Laboratory data

Ce (Fm-3m): Activation energy of self-diffusion in fcc gamma-Ce, compatible with a vacancy mechanism (so vacancy formation plus migration energy, not the formation energy alone) by measurement -> value 36600 cal/mol